First-principles data

Ca(SCN)2 in P-4m2; HSE06, on the structure from r²SCAN, of the electrons alone, at long wavelengths; birefringence Δn calculated with HSE06: 0.429; n_HSE06: 1.800
zinc-blende InP in F-43m; HSE06, on the structure from r²SCAN+rVV10, of the electrons alone, at long wavelengths; birefringence Δn calculated with HSE06: 0.000; n_HSE06: 3.010; vs expt.: refractive index 3.1